Calculated properties

Within r2SCAN, NaInTe₂ (I4̄2d) is found to have a total magnetic moment per atom of 0.00 μB/atom. NaVF₃ (Cc) was studied in r2SCAN+U, where its maximum local moment m_max equals 2.22 μ_B, its Js equals 0.00 T and its energy of the lowest non-ferromagnetic order relative to the ferromagnetic state equals -54.8 meV per magnetic atom. Experimentally, LaNi2Si2 (I4/mmm) has a = 4.111, c = 9.69 Å (BaAl4 type). Within PBEsol, LaNi₂Si₂ (I4/mmm) is found to have an a of 4.075 Å, a c-axis lattice parameter of 9.556 Å, a density of 6.539 g/cm3 and a mean NN distance of 2.487 Å. dibarium nitride (Ba₂N) (R3̄m) (+2.4% biaxial strain in (0001), no Poisson relaxation) was studied in PBEsol, where its resistivity–mean free path product in the basal plane equals 24.60 10⁻¹⁶ Ω m², its ρ0 × λ (∥ c) equals 98.96 10⁻¹⁶ Ω m², its elastic strain energy equals 7.380 meV per atom and its half-trace of the in-plane stress tensor (compression negative) equals 1.418 GPa. Cs2PdCl6 (Fm-3m) was studied in HSE06, where its calculated Eg equals 2.48 eV. Within r2SCAN+rVV10, TiGeSi (Cmcm) is found to have a mean atomic volume of 15.0 Å³ per atom. Within r2SCAN+rVV10, LuBC (Cmcm) is found to have a density of 9.30 g/cm3, a decomposition energy ΔEd (compound minus competing phases) of 32 meV per atom, a cohesive energy per atom of 6.84 eV/atom and a total DOS at the Fermi energy of 0.17 per eV per atom. Within GLLB-SC, Mg3STe2 (I-4m2) is found to have a hole effective mass mh* harmonically averaged over directions of 0.576 m_e. Within HSE06, Pb₂CdF₆ (P6̄2m) is found to have a total magnetic moment per atom of 0.00 μB/atom. Nb5GaSn2 (I4/mcm) was studied in r2SCAN, where its density equals 8.73 g/cm3, its decomposition energy ΔEd (compound minus competing phases) equals -30 meV per atom, its cohesive energy per atom equals 5.50 eV/atom and its total DOS at the Fermi energy equals 0.55 per eV per atom. ThZrCo₂Ge₄ (Immm) was studied in r2SCAN, where its total magnetic moment per atom equals 0.00 μB/atom. Ca10V6O25 (P-6) was studied in HSE06, where its calculated smallest valence-to-conduction band separation at the same k-point equals 3.80 eV. Within HSE06, Ni₂OF₃ (Amm2) is found to have a calculated smallest valence-to-conduction band separation at the same k-point of 2.56 eV and a density of 4.76 g/cm3. Within r2SCAN+U, Mg₂NiIrO₆ (R3) is found to have a density of 6.33 g/cm3. When CsMnCl3 (R-3m) is measured, the density is 3.49 g/cm³ (CsMnCl3 I (rhombohedral, 9-layer), X-ray density). Within r2SCAN, caesium manganese chloride (CsMnCl₃) (R3̄m) is found to have a density of 3.50 g/cm3, a decomposition energy ΔEd (compound minus competing phases) of -26 meV per atom and a cohesive energy per atom of 3.52 eV/atom. Within PBE, SrPt₂As₂ (P4/nmm) (remark: doubtful: the k-mesh, or the interpolation on it, may be too coarse) is found to have a density of states within about 0.2 eV of the Fermi energy of 0.628 states/eV per atom. Within HSE06, Sc2CF2 (P-3m1) is found to have a calculated Eg of 1.85 eV. Within rigid-ion Morse (force field), MgZnO₂ (P4̄m2) (+1% isotropic strain within the (100) plane) is found to have a mean atomic volume of 12.0 Å³ per atom. YCd (Pm3̄m) was studied in LDA, where its density of states within about 0.4 eV of the Fermi energy equals 0.970 states/eV per atom. Rh₃InGeSe₂ (R3̄m) was studied in r2SCAN, where its enthalpy of formation equals -0.42 eV/atom. Ta₂Ag (P3̄m1) was studied in EAM (force field) (remark: doubtful: it relaxed to a cell whose proportions differ from the given one's by over 8%), where its elastic stiffness c44 equals 37.63 GPa, its νH equals 0.361, its longitudinal wave velocity of the polycrystalline aggregate equals 4.005 km/s, its transverse wave speed cT in a polycrystalline solid equals 1.865 km/s and its Debye temperature from elastic constants equals 237.6 K. An atomically thin sheet of InGaSe₂ (P3̄m1) (2L) was studied in LDA, where its cleavage energy equals 0.15 J/m2. Within r2SCAN, Co2P (Fm-3m) is found to have a ρ(300 K) for 8 nm × 8 nm wire from r2SCAN of 14.1 μΩ-cm. Within PET-OMAD-S (machine-learned potential), AlBP2 (P-4m2) (-2% uniaxial strain along [100]) is found to have a mean atomic volume of 15.5 Å³ per atom. Sr2CoO2Cl2 (I4/mmm) was studied in a test of r2SCAN+U's magnetic order (no splitting calculated), where its HSE06 mean altermagnetic band splitting equals 0.000 eV. Within r2SCAN, BaAc₂P₂ (I4/mmm) is found to have a density of 5.73 g/cm3, a cohesive energy per atom of 4.51 eV/atom and a total DOS at the Fermi energy of 0.656 per eV per atom. Within r2SCAN, Mg₆Pb₂Si (Immm) is found to have a rigidity modulus of 37 GPa and an E of 88 GPa. Within r2SCAN+rVV10, RbPdBi (P213) is found to have a mean atomic volume of 33.0 Å³ per atom. In experiments on NaZnSb (P4/nmm) at ambient pressure, the volume is 24.61 Å³/atom (diffraction). sodium zinc antimonide (NaZnSb) (P4/nmm) (external pressure of 3 GPa) was studied in PBEsol, where its mean atomic volume equals 22.1 Å³ per atom. A neutral Ge-on-Zn antisite (site 1 of 2) in Zn2GeSiN4 (Pc) (32-atom cell) was studied in PBE0@PBE (remark: doubtful), where its calculated largest Eg near the Fermi energy equals 2.542 eV. Within r2SCAN+rVV10, CsNaTiO₃ (Cmcm) is found to have a density of 4.50 g/cm3, a decomposition energy ΔEd (compound minus competing phases) of -11 meV per atom and a cohesive energy per atom of 5.26 eV/atom. Cd₂Zn₅S₆Se (R3m) was studied in PBEsol, where its calculated min. direct gap equals 0.552 eV.